Computed values

HBO2 in P21/c
functional: r²SCAN+rVV10
Pugh's ratio B/G: 1.26
v_l: 5.55 km s⁻¹
shear sound velocity: 3.45 km s⁻¹
average sound speed v_avg: 3.80 km s⁻¹
Debye temp.: 557 K
lower limit of lattice thermal conductivity: 1.7 W/mK

orthorhombic FeSi₂, V_Fe, Wyckoff position 8f (0, 0.19, 0.19)
functional: r²SCAN with HSE06 band edges
charge-state transition level (+/0) referenced to the VBM: 0.63 eV
charge-state transition level (+/0) under the CBM: 0.96 eV

Sc₂MgGeO₆ in #187
functional: SevenNet-0 (machine-learned potential)
cell volume per atom: 12 A^3/atom

MnBaCs₂Br₆ in #225
functional: r²SCAN+U+rVV10 shifted to the HSE06 gap
n_∞: 1.76
high-frequency dielectric constant: 3.09
index of refraction at 589 nm: 1.79
Abbe number: 32
direct optical absorption onset E_onset at 1 μm⁻¹: 5.08 eV
theoretical absorption onset energy minus bandgap: 0.05 eV

MnCeRbS₃ in #63
functional: HSE
theoretical minimum direct band gap: 3.12 eV

ZnCd₃Se₄ in #215, V_Zn
functional: r²SCAN+rVV10 with HSE06 band edges
charge-state transition level (−/2−) referenced to the VBM: 0.84 eV
charge-state transition level (−/2−) under the CBM: 0.86 eV

Sr2Ti2Bi2OF2 in I4/mmm
functional: r²SCAN
crystal density: 6.740 g cm⁻³
mean nearest-neighbour distance: 2.447 angstrom
cell parameter a: 4.116 angstrom
lattice parameter c: 21.61 angstrom
⟨d_NN⟩ (Bi site, 4-fold coordination): 2.947 angstrom
experiment: a = 4.118 Å

PdNi₂ in #139
functional: r²SCAN
Fermi-level density of states: 1.00 per eV per atom